DFT results

Task: estimate the r²SCAN+rVV10 result for NPtYb3 in Pm-3m.
Answer: mass density 12.26 g/cm3, energy above the lowest-energy combination of other phases 129 meV/atom, cohesive energy (E_coh) 4.66 eV per atom and electronic DOS g(EF) 1.90 per eV per atom

Q: What does r²SCAN+rVV10 give for Cl6Rb2W in I4/mmm?
A: The mass density is 3.88 g/cm3, the energy above the lowest-energy combination of other phases is -57 meV/atom and the cohesive energy (E_coh) is 3.72 eV per atom.

Q: What does DFT (PBEsol) give for aluminum?
A: The mass density is 2.768 g/cm3, the ⟨dNN⟩ is 2.839 angstrom, the a-axis lattice constant is 4.016 angstrom and the average Al-site bond length (12 nearest neighbors) is 2.839 angstrom.
In experiments on it, the density is 2.7 g/cm³ (cast) and a = 4.05 Å (fcc, 298 K, X-ray diffraction).

Task: estimate the DFT (r2SCAN) result for BaCCaF2O3 in P63/mmc.
Answer: mass density 4.25 g/cm3, energy above the lowest-energy combination of other phases 37 meV/atom and cohesive energy (E_coh) 5.84 eV per atom

Task: estimate the DFT (PBE) result for iron tetraphosphide in P21/c.
Answer: mass density 4.16 g/cm3, energy above the lowest-energy combination of other phases 55 meV/atom and cohesive energy (E_coh) 4.12 eV per atom
When FeP4 (monoclinic, P21/c) is measured, the density is 4.13 g/cm³ (298 K, X-ray density).

Task: estimate the DFT (PBE) result for Mg2PtCd in Fm-3m.
Answer: mass density 8.21 g/cm3, energy above the lowest-energy combination of other phases 31 meV/atom, cohesive energy (E_coh) 2.81 eV per atom and electronic DOS g(EF) 0.30 per eV per atom

Q: What does DFT (r2SCAN) give for P2YbZn2 in P-3m1?
A: The mass density is 6.59 g/cm3, the energy above the lowest-energy combination of other phases is -80 meV/atom and the cohesive energy (E_coh) is 3.21 eV per atom.

Q: What does DFT (PBE) give for Cs3Tl3SnBi2 in Pmn21?
A: The mass density is 5.60 g/cm3 and the cohesive energy (E_coh) is 2.08 eV per atom.

Q: What does DFT (PBE) give for H7K2Si in R-3m?
A: The mass density is 1.50 g/cm3, the energy above the lowest-energy combination of other phases is 24 meV/atom and the cohesive energy (E_coh) is 2.35 eV per atom.

Q: What does DFT (r2SCAN) give for F5RbTe in Ima2?
A: The mass density is 3.76 g/cm3, the energy above the lowest-energy combination of other phases is 7 meV/atom and the cohesive energy (E_coh) is 3.63 eV per atom.

Q: What does DFT (r2SCAN) give for ZrCoB4 in Cmmm (no spin)?
A: The mass density is 6.15 g/cm3, the cohesive energy (E_coh) is 6.50 eV per atom and the electronic DOS g(EF) is 0.41 per eV per atom.

Task: estimate the DFT (PBEsol) result for C15 ScAl2 in Fd-3m.
Answer: mass density 3.077 g/cm3, ⟨dNN⟩ 2.816 angstrom, a-axis lattice constant 7.530 angstrom and average Al-site bond length (6 nearest neighbors) 2.662 angstrom
As measured, ScAl2 (Fd-3m) has a density of 3.017 g/cm³ (X-ray density) and a = 7.58 Å (powder XRD).

Q: What does r²SCAN+rVV10 give for BaBiClMg in P4/nmm?
A: The mass density is 5.43 g/cm3, the energy above the lowest-energy combination of other phases is -3 meV/atom and the cohesive energy (E_coh) is 3.61 eV per atom.

Q: What does DFT (PBEsol) give for α-lithium magnesium nitride in F-43m?
A: The mass density is 2.456 g/cm3, the ⟨dNN⟩ is 2.150 angstrom, the a-axis lattice constant is 4.965 angstrom and the average Mg-site bond length (4 nearest neighbors) is 2.150 angstrom.
As measured, it has a = 4.97 Å (filled zincblende). As measured, LiMgN (antifluorite type) has a density of 2.41 g/cm³.

Task: estimate the r²SCAN+rVV10 result for Rb2CrMnAs2 in Pccm.
Answer: mass density 4.54 g/cm3, energy above the lowest-energy combination of other phases 23 meV/atom, cohesive energy (E_coh) 3.00 eV per atom and electronic DOS g(EF) 0.33 per eV per atom

Task: estimate the DFT (PBE) result for strontium molybdate in I41/amd.
Answer: mass density 3.97 g/cm3, energy above the lowest-energy combination of other phases 9 meV/atom and cohesive energy (E_coh) 5.97 eV per atom
In the lab, SrMoO4 (I41/a) shows a density of 4.662 g/cm³ (298 K).

Q: What does DFT (r2SCAN) give for BaLaLiO6W in R3?
A: The mass density is 7.19 g/cm3, the energy above the lowest-energy combination of other phases is 26 meV/atom and the cohesive energy (E_coh) is 6.23 eV per atom.

Q: What does r²SCAN+rVV10 give for CaMgSi in F-43m?
A: The mass density is 2.02 g/cm3, the energy above the lowest-energy combination of other phases is 100 meV/atom and the cohesive energy (E_coh) is 3.36 eV per atom.

Task: estimate the DFT (r2SCAN) result for BeSi2Tc3Zr3 in P-62m.
Answer: mass density 7.47 g/cm3, energy above the lowest-energy combination of other phases 56 meV/atom, cohesive energy (E_coh) 6.14 eV per atom and electronic DOS g(EF) 0.73 per eV per atom

Q: What does r²SCAN+U give for CoCrO7V in P1?
A: The mass density is 3.43 g/cm3 and the energy above the lowest-energy combination of other phases is 66 meV/atom.

Q: What does DFT (r2SCAN) give for Mg4N2S in P2/m?
A: The mass density is 2.43 g/cm3, the energy above the lowest-energy combination of other phases is 166 meV/atom and the cohesive energy (E_coh) is 3.74 eV per atom.

Q: What does DFT (r2SCAN) give for MnCo2H3 in Cmmm?
A: The mass density is 7.28 g/cm3, the cohesive energy (E_coh) is 3.29 eV per atom and the electronic DOS g(EF) is 0.26 per eV per atom.

Task: estimate the DFT (PBE) result for Ce2RuZn4 in P4/nmm.
Answer: mass density 7.95 g/cm3, energy above the lowest-energy combination of other phases -58 meV/atom, cohesive energy (E_coh) 3.20 eV per atom and electronic DOS g(EF) 1.61 per eV per atom

Task: estimate the r²SCAN+rVV10 result for beta-bismuth monoiodide in C2/m.
Answer: mass density 6.85 g/cm3, energy above the lowest-energy combination of other phases 12 meV/atom and cohesive energy (E_coh) 2.30 eV per atom

Q: What does r²SCAN+rVV10 give for AsCa2 in I4/mmm?
A: The mass density is 3.19 g/cm3, the cohesive energy (E_coh) is 3.63 eV per atom and the electronic DOS g(EF) is 0.202 per eV per atom.

Q: What does DFT (r2SCAN) give for BaBi2Ta2O9 in I4/mmm?
A: The mass density is 9.18 g/cm3, the energy above the lowest-energy combination of other phases is 17 meV/atom and the cohesive energy (E_coh) is 5.99 eV per atom.

Q: What does DFT (r2SCAN) give for F6MgNaY in P3?
A: The mass density is 4.13 g/cm3, the energy above the lowest-energy combination of other phases is 65 meV/atom and the cohesive energy (E_coh) is 5.24 eV per atom.

Q: What does DFT (r2SCAN) give for Au2Cu2Li7Si4 in P-42m?
A: The mass density is 5.61 g/cm3, the energy above the lowest-energy combination of other phases is 32 meV/atom, the cohesive energy (E_coh) is 3.30 eV per atom and the electronic DOS g(EF) is 0.26 per eV per atom.

Task: estimate the r²SCAN+rVV10 result for tetragonal Rb2TeI6 in P4/mnc.
Answer: mass density 4.59 g/cm3, energy above the lowest-energy combination of other phases -55 meV/atom and cohesive energy (E_coh) 2.32 eV per atom

Q: What does r²SCAN+rVV10 give for Cs3Te2Cl2 in I4/mmm?
A: The mass density is 4.49 g/cm3, the energy above the lowest-energy combination of other phases is 47 meV/atom, the cohesive energy (E_coh) is 3.05 eV per atom and the electronic DOS g(EF) is 0.09 per eV per atom.

Task: estimate the DFT (r2SCAN) result for Be2PdRh in Fm-3m.
Answer: mass density 8.73 g/cm3, energy above the lowest-energy combination of other phases 14 meV/atom and electronic DOS g(EF) 0.23 per eV per atom

Q: What does DFT (r2SCAN) give for Ca2Cu3NaSb3 in P6322?
A: The mass density is 5.15 g/cm3, the energy above the lowest-energy combination of other phases is 17 meV/atom, the cohesive energy (E_coh) is 3.34 eV per atom and the electronic DOS g(EF) is 0.19 per eV per atom.